At the DFT (r2SCAN) level, Rb2Ti4H3F21 [P-1] shows a modulus of rigidity of 6.7 GPa, a modulus of elasticity in tension of 17.0 GPa, a Poisson's ratio ν of 0.27, a calculated density of 2.84 g/cc, an inverse volume compressibility of 11.1 GPa and a universal anisotropy index (5G_V/G_R + K_V/K_R − 6) of 2.7.

At the DFT (r2SCAN) level, Nb4PdIn [Cmmm] shows a modulus of rigidity of 59.6 GPa, a modulus of elasticity in tension of 160 GPa, a Poisson's ratio ν of 0.34, a calculated density of 9.19 g/cc, an inverse volume compressibility of 164 GPa and a universal anisotropy index (5G_V/G_R + K_V/K_R − 6) of 0.36.

At the DFT (r2SCAN) level, HfPtCuAl [F-43m] shows a modulus of rigidity of 34.7 GPa, a modulus of elasticity in tension of 97.8 GPa, a Poisson's ratio ν of 0.41, a calculated density of 12.3 g/cc, an inverse volume compressibility of 176 GPa and a universal anisotropy index (5G_V/G_R + K_V/K_R − 6) of 1.4.

According to DFT (r2SCAN), CaInAl [Pnma] has a modulus of rigidity of 30.2 GPa, a modulus of elasticity in tension of 75.3 GPa, a Poisson's ratio ν of 0.24, a calculated density of 4.07 g/cc, an inverse volume compressibility of 48.7 GPa and a universal anisotropy index (5G_V/G_R + K_V/K_R − 6) of 0.14.

When AlH3 (R-3c) is measured, the bulk modulus is 40 GPa (synchrotron powder XRD under pressure). When AlH3 (α, R-3c) is measured, the density is 1.477 g/cm³. At the DFT (r2SCAN) level, AlH3 [Fd-3m] shows a modulus of rigidity of 34.7 GPa, a modulus of elasticity in tension of 79.7 GPa, a Poisson's ratio ν of 0.15, a calculated density of 1.09 g/cc, an inverse volume compressibility of 37.7 GPa and a universal anisotropy index (5G_V/G_R + K_V/K_R − 6) of 0.12.

At the DFT (r2SCAN) level, Sr2Pd4Ge3As [P-4m2] shows a modulus of rigidity of 29.6 GPa, a modulus of elasticity in tension of 80.3 GPa, a Poisson's ratio ν of 0.36, a calculated density of 7.45 g/cc, an inverse volume compressibility of 93.1 GPa and a universal anisotropy index (5G_V/G_R + K_V/K_R − 6) of 0.64.

According to r²SCAN+rVV10, Sn5Te6 [C2/m] has a modulus of rigidity of 17.1 GPa, a modulus of elasticity in tension of 44.8 GPa, a Poisson's ratio ν of 0.31, a calculated density of 6.38 g/cc, an inverse volume compressibility of 38.3 GPa and a universal anisotropy index (5G_V/G_R + K_V/K_R − 6) of 1.8.

According to DFT (r2SCAN), MgPd5Ag4 [P4/mmm] has a modulus of rigidity of 34.1 GPa, a modulus of elasticity in tension of 94.2 GPa, a Poisson's ratio ν of 0.38, a calculated density of 10.3 g/cc, an inverse volume compressibility of 130 GPa and a universal anisotropy index (5G_V/G_R + K_V/K_R − 6) of 12.